How well do first-principles methods describe β-PbO2 (P42/mnm)?

Density: calculated: DFT-PBE 8.926 g/cm³; DFT-r2SCAN 9.387 g/cm³; HSE06+D3 9.76 g/cm³; r²SCAN+rVV10 9.49 g/cm³; DFT-PBEsol 9.307 g/cm³; DFT-HSE06 9.55 g/cm³; r²SCAN+U+rVV10 9.49 g/cm³; rev-vdW-DF2 9.09 g/cm³; r²SCAN+U 9.39 g/cm³ | expt.: 9.37 g/cm³ (tetragonal)
Heat capacity at 300 K: calculated: DFT-r2SCAN 61.8 J/(K mol PbO2) | expt.: 64.6 J/(mol K) (heat capacity, β, tetragonal, 298 K); 64.64 J/(mol K) (heat capacity, 298 K); 61.17 J/(mol K) (heat capacity, 298.15 K, evaluated compilation)
Lattice constant c: calculated: r²SCANh 3.382 Å; PBE0 3.358 Å; SCAN 3.407 Å; MS2 3.403 Å; vdW-DF2 3.552 Å; DFT (LDA) 3.39 Å; DFT-PBE 3.444 Å; HSE06+D3 3.354 Å; BEEF-vdW 3.467 Å; revTPSS 3.427 Å; DFT-PBEsol 3.413 Å; DFT-r2SCAN 3.412 Å; RPBE 3.45 Å; DFT-HSE06 3.346 Å | expt.: 3.39 Å (C4 (rutile) type)
Cohesive energy: calculated: the RPA on formation and cohesion (on r²SCAN's orbitals) 3.58 eV/atom; DFT-PBE 3.86 eV/atom; DFT-r2SCAN 3.8 eV/atom; r²SCAN+rVV10 3.96 eV/atom; RPA, on the r²SCAN structure 3.58 eV/atom | expt.: 232.3 kcal/mol, or 3.358 eV per atom (rutile); 3.34 eV per atom (heats of formation); 3.3235 eV per atom (tetragonal, 0 K); 232 kcal/mol, or 3.35 eV per atom
Lattice constant a: calculated: PBE+D3 5.029 Å; BLYP 5.161 Å; optB86b-vdW 5.026 Å; B3LYP 5.04 Å; DFT (LDA) 4.936 Å; DFT-PBEsol 4.999 Å; DFT-PBE 5.082 Å; SCAN 4.989 Å; PBE0 4.973 Å; DFT-HSE06 4.971 Å; rev-vdW-DF2 5.034 Å; LAK 5.038 Å; r²SCAN+rVV10 4.958 Å; r²SCANh 4.959 Å | expt.: 4.946 Å (rutile)
Bulk modulus: calculated: DFT-PBE 112.4 GPa; r²SCAN+D3(BJ) 144.6 GPa; r²SCAN+rVV10 137 GPa | expt.: 175 GPa (rutile type); 170 GPa